Computed values

According to r²SCAN+rVV10, I4/mmm Ca₄Sb₂O(001) covered by Pm3̄m Pd₃Sn(100) has a shortest distance across of 2.63 Å and an interface dipole of 1.73 eV.
At the r²SCAN+rVV10 level, the InAs₂Se₆(110) surface (#15) (terminated by Se over As) shows an outer atoms move out from slab middle (Se) of 0.19 Å.
According to PBEsol, the neutral helium interstitial in Cu₂HfAs₂ (#164) (30 atoms/cell) has a density of states within about 0.4 eV of the Fermi level of 0.195 states/eV per atom.
According to r2SCAN, LiGe (#88) has an absorption of a small sphere in water (400 to 700 nm) of 11 μm²/μm³ and an absorption of a small sphere in water (700 to 1350 nm) of 3.1 μm²/μm³.
At the r2SCAN level, NaAuSn (#62) shows a magnetic moment of 0.00 μB/atom.
At the r2SCAN level, HfRhIn₅ (#123) shows a permittivity at 633 nm (ε1) of 1.9 and a permittivity at 633 nm (ε2) of 21.
According to r2SCAN, Sr₂Ir₄ZnSb₃ (#115) has an electrons per atom (filled shells, Sb 5p) of 3.6 and a band centre from the Fermi level (filled shells, Sb 5p) of -4.30 eV.
At the r²SCAN and r²SCAN+rVV10 level, BaCuScTe₂Se (#63) shows a static dielectric constant of 19.6.
At the r²SCAN shifted to the HSE06 gap with spin–orbit coupling level, BaSr4Te5 (I4/mmm) shows a refractive index at 589 nm (across c) of 2.53 and a refractive index at 589 nm (along c) of 2.52.
At the r²SCAN+rVV10 level, CsLi₂NbS₄ (#121) shows a distance to the next valence band of 0.00 eV.
At the r²SCAN+rVV10 level, hexagonal GeSb₄Te₇ shows a highest phonon frequency of 174 cm-1, a mean phonon frequency of 90 cm-1, a Debye temperature of the mean phonon frequency of 173 K, a widest phonon gap of 0 cm-1, a zero point energy of 16.8 meV/atom and an isochoric specific heat at 298 K of 0.202 J/(g K). In the lab, GeSb4Te7 (P-3m1) shows a Debye temperature of 187.5 K (trigonal layered 147 phase, single crystal, calorimetric, heat capacity).
According to r²SCAN+rVV10, Sr3Sn2As4 (C2/c) has a band centre from the valence band top (filled shells, As 4p) of -1.79 eV.